CsGdP4O12 in P21/c / r2SCAN / volume: 14 Å³/atom; vs measured: volume 13.74 Å³/atom (292 K, diffraction)